DFT-HSE06 gives AgGeH<sub>2</sub>F<sub>8</sub> in No. 2 a calculated lowest direct bandgap of 3.21 eV.
DFT-HSE06 predicts that RuZrTe in No. 216 (+2.4% strain along [111], no Poisson relaxation) has a calculated direct gap E<sub>g</sub>,dir of 1.658 eV, an elastic strain energy of 8.444 meV/atom and a uniaxial tensile stress (negative in compression) of 5.587 GPa.
LDA+U predicts that NiCrF<sub>6</sub> in No. 148 ((0001) in-plane biaxial strain of -2%) has a maximum spin magnetic moment on a single atom of 1.920 μ_B.
r²SCAN+SOC predicts that SrSn4Te5 in Immm (remark: The undoped crystal's own electrons and holes change the coefficient by 10 μV/K or more up to 10¹⁸ per cm³ at 600 K and up to 10¹⁹ at 900 K, and the second set's often at heavier doping and lower temperature too. Those values hang on the gap, and on giving electrons and holes the same relaxation time. r2SCAN usually makes a gap too narrow. HSE06 gives these bands a gap of 0.48 eV) has a Seebeck coefficient α at 300 K without doping of 113 μV/K, a Seebeck coefficient α at 600 K without doping of 40 μV/K and a Seebeck coefficient α at 900 K without doping of 4 μV/K.
DFT-HSE06 gives CrW<sub>2</sub>Se<sub>4</sub>Te<sub>2</sub> in No. 156 (-2.4% [0001] uniaxial strain) (remark: not the ground state; doubtful) a calculated direct gap E<sub>g</sub>,dir of 1.183 eV.
DFT-r2SCAN gives beta-NH<sub>4</sub>LiSO<sub>4</sub> in No. 33 an energy offset between the first and second valence bands of 0.00 eV.
DFT-r2SCAN gives alpha-cristobalite GaPO<sub>4</sub> an occupation n_2p per O atom of 5.0 and a normalized first moment of the occupied O 2p projected density of states about the VBM of -2.44 eV.
r²SCAN+rVV10 and r²SCAN gives CaSb<sub>2</sub>S<sub>4</sub> in No. 5 (remark: signs depend on the cell's orientation) a piezoelectric stress constant (e<sub>14</sub>) of -0.05 C m⁻², a piezoelectric stress constant (e<sub>16</sub>) of 0.18 C m⁻², a piezoelectric stress constant (e<sub>21</sub>) of -0.34 C m⁻², a piezoelectric stress constant (e<sub>22</sub>) of 0.10 C m⁻², a piezoelectric stress constant (e<sub>23</sub>) of -0.05 C m⁻² and a piezoelectric stress constant (e<sub>25</sub>) of 0.00 C m⁻².
r²SCAN+rVV10 gives Ti<sub>2</sub>Bi<sub>2</sub>NaKO<sub>8</sub> in No. 4 a formation enthalpy of -2.4 eV per atom.
DFT-PBEsol predicts that Zn<sub>2</sub>YSrSi<sub>2</sub> in No. 164 has a formation enthalpy of -0.6 eV per atom.
DFT-r2SCAN predicts that TiPd4Zn2Sn in P4/mmm has an average QTAIM atomic volume of Ti of 9.8 Å^3, an average QTAIM atomic volume of Pd of 18.1 Å^3, an average QTAIM atomic volume of Zn of 12.2 Å^3 and an average QTAIM atomic volume of Sn of 16.3 Å^3.
r²SCAN+rVV10 gives LaYTe3 in Cmcm (at 600 K) a median mean free path of heat-carrying phonons of 2.8 nm, a median heat-carrier speed of 1.6 km/s and a median heat-carrier lifetime of 2.1 ps.
DFT-r2SCAN predicts that defect chalcopyrite Al<sub>2</sub>HgS<sub>4</sub> (remark: signs depend on the cell's orientation) has an ionic part of the EO coefficient r<sub>41</sub> of -2.28 pm/V, an ionic part of the EO coefficient r<sub>63</sub> of -2.43 pm/V, an ionic part of the EO coefficient r<sub>51</sub> of 0.60 pm/V and an ionic part of the EO coefficient r<sub>13</sub> of 0.20 pm/V.
r²SCAN with HSE06 band edges gives a tin vacancy (V<sub>Sn</sub>) in orthorhombic SnSrO<sub>3</sub> in No. 62 an unpaired-spin count for q = -3 of 1 and an unpaired-spin count for q = -4 of 0.00.
r²SCAN+rVV10 predicts that YInSe3 in P3m1 (at 300 K) has a third-order force as a percentage of the second-order force for classical thermal displacements of 20, a four-phonon scattering as a percentage of all scattering of heat-carrying phonons of 10 and a percentage of κ<sub>lat</sub> carried by phonon coherences of 1.
r²SCAN+SOC predicts that conduction-band electrons in PbAuDy in No. 216 (remark: The undoped crystal's own electrons and holes change the coefficient by 10 μV/K or more up to 10²⁰ per cm³ at 300 K, up to 10²⁰ at 600 K and up to 10²⁰ at 900 K, and the second set's often at heavier doping and lower temperature too. Those values hang on the overlap, and on giving electrons and holes the same relaxation time. r2SCAN can close a real gap. In the DFT code and without spin-orbit coupling, HSE06 gives these bands no gap) has a thermopower at 600 K for a doping level of 1e+18 cm⁻³ of -51 μV/K, a thermopower at 600 K for a doping level of 1e+19 cm⁻³ of -55 μV/K, a thermopower at 600 K for a doping level of 1e+20 cm⁻³ of -85 μV/K and a thermopower at 600 K for a doping level of 1e+21 cm⁻³ of -75 μV/K.
DFT-HSE06 predicts that C<sub>16</sub>H<sub>10</sub>F<sub>4</sub>O<sub>2</sub>S<sub>2</sub> in No. 15 has a calculated lowest direct bandgap of 3.52 eV and a calculated electronic band gap E<sub>g</sub> with SOC included of 3.52 eV.
r²SCAN+SOC gives V<sub>2</sub>Cr<sub>2</sub>MgS<sub>8</sub> in No. 44 a Cr orbital moment for magnetization along the a axis of -0.017 μ_B, a V orbital moment for magnetization along the a axis of -0.023 μ_B, a μ<sub>orb</sub> of Cr (spins ∥ b) of -0.019 μ_B and a μ<sub>orb</sub> of V (spins ∥ b) of -0.016 μ_B.
DFT-r2SCAN gives YCu3Pt4O12 in Im-3 a Curie point T<sub>c</sub> of 63 K, a molecular-field ordering temperature of 89 K, a paramagnetic Curie temperature θ<sub>p</sub> of 89 K and a bandwidth of the spin-wave dispersion of 106 meV.
r²SCAN+rVV10 gives Os<sub>2</sub>OCl<sub>8</sub> in No. 12 a mean Bader effective charge Q<sub>B</sub> of Os of 1.83 e, a mean Bader effective charge Q<sub>B</sub> of O of -0.82 e and a mean Bader effective charge Q<sub>B</sub> of Cl of -0.35 e.
DFT-r2SCAN predicts that LiClO<sub>4</sub> in No. 62 has a hole mass along the a-axis of 2.0 m_0, a c-axis hole effective mass of 3.2 m_0 and a m*<sub>h</sub>,b of 19 m_0.
DFT-HSE06 predicts that nitrogen on the selenium site (N<sub>Se</sub>) in ordered ZnTe<sub>0.5</sub>Se<sub>0.5</sub> in No. 122 has an ε(0/−) − E<sub>v</sub> of 0.06 eV and an E<sub>c</sub> − ε(0/−) of 2.23 eV.
DFT-r2SCAN gives Na2SrMg(PO4)2 in C2/c a cell volume per atom of 12 Å³ per atom. As measured, Na2SrMg(PO4)2 (P21/c) has a volume of 11.61 Å³/atom (diffraction).
r²SCAN+rVV10 predicts that La<sub>6</sub>AsTe<sub>3</sub>S<sub>2</sub> in No. 12 has a lightness (L*) of 47, an a* value of -4, a yellowness (b*) of -12 and a chroma in the CIE L*a*b* colour space of 12.